DFT results

- Ca2Al2O5(010) with a TiO2(101) (I4_1/amd) overlayer: r2SCAN+rVV10 work of separation 2.18 J/m^2, shortest interatomic distance across the interface 1.78 Å, interface dipole 0.466 eV
- MgScAl6 (No. 123): PET-OMat-S (machine-learned potential) (remark: without LO-TO splitting) ω_max(Γ) 311 cm^-1
- BiSc4N2S (No. 187): DFT-r2SCAN 2p orbital population per N atom (occupied states) 4.2, occupied N 2p band center relative to the Fermi level -4.34 eV, 3p orbital population per S atom (occupied states) 4.8, occupied S 3p band center relative to the Fermi level -4.78 eV
- CaPtAg (Cmcm): DFT-r2SCAN 5d orbital population per Pt atom (occupied states) 9.5, occupied Pt 5d band center relative to the Fermi level -2.55 eV, 4d orbital population per Ag atom (occupied states) 9.9, occupied Ag 4d band center relative to the Fermi level -4.93 eV
- ScInAlN3 (P3m1): DFT-r2SCAN formation energy -1.10 eV atom⁻¹
- post-perovskite MgGeO3 (Cmcm), +2% biaxial strain in the (010) plane: PET-MAD-S 1.6+D3(BJ) (machine-learned potential) atomic volume 9.3 Å3/atom; vs lab value: unstrained MgGeO3 (C2/c): volume = 10.88 Å³/atom (293 K, diffraction)
- Sc5NiCu4 (P4/mmm), (001) surface, ending in Cu over Sc, Cu, Sc and Cu: DFT-r2SCAN workfunction 4.21 eV
- P impurity on a mixed (Ge,Si) site at the interface between NiSi0.5Ge0.5(010) and Si0.5Ge0.5(001), 1.62×10¹⁴/cm²: DFT-r2SCAN (remark: an idealized interface; this method failed its lab check) Schottky barrier height for electrons 0.52 eV, valence-band Schottky barrier 0.08 eV
- WZnO2 (No. 166): mBEEF electronic DOS in a window of about ±0.2 eV centered on the Fermi energy 0.410 states/eV per atom, average electron speed at the Fermi level 6.002 10⁵ m/s
- CuScO(AsO4) (No. 62): r2SCAN+U (remark: the magnetic order is undecided) total magnetic moment per atom 0.00 μB per atom
- Sc2Pt2Ag (P4/mbm): DFT-r2SCAN shortest Sc–Pt bond length 2.70 Å, shortest Pt–Ag bond length 2.90 Å
- Ca2MgAu9Zn2 (No. 21): DFT-r2SCAN electric field gradient V_zz at Ca 0.69 ×10²¹ V/m², quadrupole asymmetry parameter for calcium 0.05, Ca quadrupolar coupling magnitude 0.676 MHz, maximum calcium nuclear quadrupole resonance (NQR) frequency 0.145 MHz, electric field gradient V_zz at Mg 0.51 ×10²¹ V/m²